Task: estimate the DFT-r2SCAN result for Nb4Ru5In (P4/mmm).
Answer: N(E$_F$) 0.95 per eV per atom

Q: What does DFT-PBEsol give for B$_7$P$_2$As$_3$Sb$_2$ (No. 160) (biaxial ε$_∥$ = +3.6%, (11$\bar{2}$0) plane) (remark: without LO-TO splitting)?
A: The highest-frequency Γ mode without LO–TO splitting is 703 cm-1.

Q: What does DFT-PBEsol give for Rb4RuO4 (C2/m)?
A: The lowest zone-center optical phonon frequency (negative if imaginary) is 73.43 cm-1.

Q: What does DFT-r2SCAN give for Ta3Ir4Al (P4/mmm)?
A: The N(E$_F$) is 0.57 per eV per atom.

Q: What does DFT-r2SCAN give for Sc$_4$RhIr$_2$Ga (No. 166)?
A: The mean Sc Bader volume is 10.1 Å³, the mean Rh Bader volume is 22.0 Å³, the mean Ir Bader volume is 27.1 Å³ and the mean Ga Bader volume is 19.8 Å³.

Q: What does DFT-HSE06 give for NbTi$_3$Sb$_2$P$_2$ (No. 156)?
A: The calculated bandgap is 0.00 eV.

Task: estimate the DFT-r2SCAN result for La$_2$Co$_2$In (No. 65).
Answer: magnetic moment per atom 0.00 Bohr magnetons per atom

Experimentally, (C2H10N2)Br2 (C2/m) has a volume of 10.63 Å³/atom (100 K, diffraction).
Q: What does r2SCAN+rVV10 give for (C2H10N2)Br2 (C2/m)?
A: The mean atomic volume is 10.5 Å³/atom.

Task: estimate the r2SCAN+rVV10 result for PdGa2I8 (C2/m).
Answer: bandgap pressure coefficient α$_P$ -291 meV/GPa, calculated dE_g/d ln V 2.75 eV, calculated dE_g^dir/d ln V 1.63 eV and K 9.5 GPa

Q: What does DFT-PBEsol give for In$_5$As$_3$SO$_2$ (No. 25) (+1.6% [100] uniaxial strain, lateral dimensions fixed)?
A: The lowest zone-center optical phonon frequency (negative if imaginary) is -26.51 cm-1.

Q: What does DFT-r2SCAN give for Ca$_3$MgIr$_3$ (No. 63)?
A: The shear modulus is 34.3 GPa, the E-modulus is 89.2 GPa, the Poisson's ratio σ is 0.30, the ρ$_{calc}$ is 7.70 g cm⁻³, the K is 74.3 GPa and the universal anisotropic index is 0.14.

Task: estimate the DFT-r2SCAN result for Zr$_2$Cu$_3$Ga (No. 69).
Answer: width of the hyperbolic region 0.00 eV and average imaginary part of the interband relative permittivity (800–2500 nm) 34